Simulation summary

fct PtCo, -2.25% (001) biaxial strain, out-of-plane dimension fixed | PBEsol+SOC | density of states within about 0.2 eV of the Fermi energy 1.054 states/eV per atom | max. atomic spin moment m<sub>s</sub> 1.702 μ_B | largest single-atom μ<sub>orb</sub> (magnitude) 0.081 μ_B; vs expt.: PtCo (P4/mmm): ordered moment 1.7 μB (for Co, on a powder)